Calculated properties

Y2In3Ga3N8 (space group P3m1); LDA; electron effective mass m*: 0.13 m_0
Au(001) deposited on LaGaO$_3$(120) (orthorhombic perovskite type); r2SCAN+rVV10; metal–substrate distance: 1.72 Å
Cu2Al2TeSe3 (space group C2); r2SCAN; elastic stiffness constant C$_{46}$: 0.5 GPa
Ti3Ni2Rh (space group P4/mmm); r2SCAN; CIELAB lightness: 69; CIELAB a*: 2; b* coordinate in CIELAB colour space: -11; CIE 1976 a,b chroma: 11
Ho$_2$K$_2$PaS$_6$ (space group C2/m); r2SCAN+rVV10 shifted to the HSE06 gap (remark: 4f levels left out); theoretical E$_{onset}$ − E$_g$: 0.04 eV; direct-transition absorption onset at α = 10 × 10⁴ cm⁻¹: 4.71 eV; absorption coefficient at 589 nm from direct transitions: 4.7 per μm; photovoltaic efficiency limit of a 0.5 μm film from direct optical transitions: 18.8 %
Li$_2$PaRb$_2$S$_4$ (space group C2/m); r2SCAN+rVV10; E above hull: 0.0 meV/atom; cohesion energy: 4.38 eV per atom; mass per unit volume: 4.08 g cm⁻³; formation energy with SOC: -1.703 eV per atom
Cl$_5$Cs$_2$Tl (space group I4mm); WC; electron effective mass m*: 0.73 m_0
In2CrF4 (space group I4/mmm); r2SCAN+U; luminous transmittance T$_{lum}$ for a 10 nm thin film: 92 %; energy width ΔE of the hyperbolic window: 0.00 eV; mean imaginary part of the interband dielectric function from 800 to 2500 nm: 1.2
HfO$_7$Ta$_2$ (space group Cm); r2SCAN+rVV10; theoretical E$_g$: 3.39 eV
La$_4$Mg (space group I4/mmm); r2SCAN; mass per unit volume: 5.38 g cm⁻³; energy relative to the most stable decomposition products: -14 meV/atom; cohesion energy: 3.55 eV per atom; electronic density of states at the Fermi level N(E$_F$): 0.90 per eV per atom
MgO$_3$Sn (space group I4/mcm), holes; r2SCAN + SOC; thermoelectric power (TEP) at 900 K with doping of 1e+18 per cubic centimetre: 878 μV/K; thermoelectric power (TEP) at 900 K with doping of 1e+19 per cubic centimetre: 680 μV/K; thermoelectric power (TEP) at 900 K with doping of 1e+20 per cubic centimetre: 482 μV/K; thermoelectric power (TEP) at 900 K with doping of 1e+21 per cubic centimetre: 282 μV/K
ZrNi4Zn3 (space group Pmma); r2SCAN; DOS at E$_F$: 0.34 per eV per atom
hexagonal BaBr$_2$, +3% uniaxial deformation along [1$\bar{1}$00]; PET-OMat-S+D3(BJ) (machine-learned potential); mean atomic volume: 34.2 Å3/atom; vs lab value: unstrained BaBr2 (Pnma): volume = 33.90 Å³/atom (diffraction)
amorphous Ti$_{0.46}$Ge$_{0.33}$Ta$_{0.21}$O$_{2.105}$; r2SCAN+rVV10 (remark: a learned potential made the glass); Cahill minimum lattice thermal conductivity at 300 K: 0.90 W m⁻¹ K⁻¹; κ$_{min}$ (Cahill-Pohl, high-T limit): 0.99 W m⁻¹ K⁻¹; longitudinal sound velocity: 4.72 km/s; shear wave velocity: 2.66 km/s
BaCu$_2$GeSe$_4$ (space group P3$_1$21), point defect $\mathrm{F_{Se}}$, 6c site at fractional coordinates (0.04, 0.53, 0.05), growth optimized for forming this defect; r2SCAN+rVV10 with HSE06 band edges; ΔE$_f$(q = +1) with the Fermi energy at the VBM: 1.13 eV; ΔE$_f$(q = 0) with the Fermi energy at the VBM: 2.69 eV; ΔE$_f$(q = -1) with the Fermi energy at the VBM: 2.74 eV
K$_2$Fe$_2$O(C$_2$O$_4$)$_2$Cl$_2$·4H$_2$O (space group Fdd2); r2SCAN+U+rVV10; electron DOS mass m$_{de}$: 31 m_0; effective density of states in the conduction band at 300 K: 4.2e+21 cm⁻³; separation between the lowest conduction band and the next one of the same spin: 0.00 eV; hole effective mass: 7.9 m_0; effective hole mass for density of states calculations: 6.3 m_0; effective DOS N$_v$ (T = 300 K): 4e+20 cm⁻³
MnO$_4$Si (space group I4$_1$md); HSE06; maximum atomic magnetic moment μ$_{max}$: 2.53 Bohr magnetons; saturation magnetization: 0.00 T; lowest energy among non-FM spin configurations, referenced to FM: -14 meV per magnetic atom
NbSc$_4$Zn$_5$ (space group P4/mmm); r2SCAN; CIELAB lightness: 76; CIELAB a*: 1; b* coordinate in CIELAB colour space: 1; CIE 1976 a,b chroma: 1
Pt$_2$Te$_3$ (space group R$\bar{3}$m), Pt_Te–Te_Pt double antisite, charge: 0; r2SCAN+rVV10; swap energy ΔE$_{swap}$ for two nearby atoms: 2.46 eV
tetragonal SnO$_2$(100)/SiC(100) [F$\bar{4}$3m] interface, fit 2; r2SCAN+rVV10; shortest interfacial contact distance: 1.52 Å
BeF$_4$H$_4$LiN (space group Pna2$_1$); r2SCAN shifted to the HSE06 gap; refractive index n$_a$ at 589 nm: 1.36; index of refraction along b at a wavelength of 589 nm: 1.35; refractive index n$_c$ at 589 nm: 1.35
C$_{18}$H$_{13}$Cl$_2$N$_3$OS (space group P$\bar{1}$); r2SCAN + SOC; hole-band spin splitting: 0.00 meV; k-linear spin-splitting coefficient of the valence band: 0.00 eV Å; conduction-electron spin splitting: 0.00 meV; conduction-band spin-splitting coefficient α: 0.00 eV Å
Ba$_2$F$_{11}$KV$_2$ (space group C2/m); HSE06; largest magnitude of the magnetisation integrated over one V-centred atomic sphere: 1.52 Bohr magnetons
amorphous As$_{0.18}$Se$_{0.43}$S$_{0.39}$; r2SCAN+rVV10 (remark: a learned potential made the glass; its conductivities tend to be high); Cahill minimum lattice thermal conductivity at 300 K: 0.27 W m⁻¹ K⁻¹; κ$_{min}$ (Cahill-Pohl, high-T limit): 0.28 W m⁻¹ K⁻¹; longitudinal sound velocity: 2.22 km/s; shear wave velocity: 1.21 km/s
LaMgO$_6$SrTa (space group Pc), point defect $\mathrm{Y_{Sr}}$, defect formation energy minimized over growth conditions; r2SCAN with HSE06 band edges (remark: further charges may be stable); ΔE$_f$(q = +1) with the Fermi energy at the VBM: -3.82 eV; ΔE$_f$(q = 0) with the Fermi energy at the VBM: 1.01 eV
Ruddlesden-Popper Ba$_2$O$_4$Zr (space group I4/mmm); r2SCAN; theoretical E$_g$: 3.61 eV
Al$_3$CuMg$_3$Si$_2$ (space group P$\bar{6}$2m); r2SCAN; electron occupation of the 3d subshell per copper atom: 9.7; occupied Cu 3d band centre relative to E$_F$: -4.18 eV; electron occupation of the 3p subshell per aluminum atom: 2.6; occupied Al 3p band centre relative to E$_F$: -4.19 eV; electron occupation of the 3p subshell per silicon atom: 3.7; occupied Si 3p band centre relative to E$_F$: -3.30 eV
MnO$_7$Y$_3$ (space group C222$_1$); r2SCAN+U shifted to the HSE06 gap; long-wavelength index of refraction: 2.29; high-frequency dielectric constant ε$_∞$: 5.23; 589 nm refractive index: 2.66; long-wavelength Δn: 0.235; refractive-index anisotropy at 589 nm: 0.605; direct-transition absorption onset at α = 1 × 10⁴ cm⁻¹: 1.78 eV
Ge$_2$NbTh(111) surface (space group Pnma); r2SCAN+rVV10; E$_{vac}$ − E$_F$: 3.44 eV
Ag$_2$F$_6$Y (space group C2/m); r2SCAN (remark: elastically unstable); elastic stiffness constant C$_{44}$: 13.3 GPa; elastic stiffness constant C$_{55}$: 34.6 GPa; elastic stiffness constant C$_{66}$: -1.6 GPa; elastic stiffness constant C$_{15}$: 7.1 GPa; elastic stiffness constant C$_{25}$: 9.7 GPa; elastic stiffness constant C$_{35}$: 2.0 GPa
Mg substituting for Ga at the TiN(111)/GaN(10$\bar{1}$0) interface, 3.03·10¹⁴ at./cm²; r2SCAN (remark: a lone dopant may differ; an idealized interface; this method failed its lab check on Si and Ge); electron injection barrier at the contact: 1.50 eV; barrier height for hole injection from the contact: 0.85 eV
As$_6$Ba$_3$Cd$_5$Mg (space group Pnma); HSE06+D3; theoretical min. direct gap: 1.20 eV; theoretical band gap including spin-orbit coupling: 1.11 eV; mass per unit volume: 6.26 g cm⁻³; energy relative to the most stable decomposition products: 37 meV/atom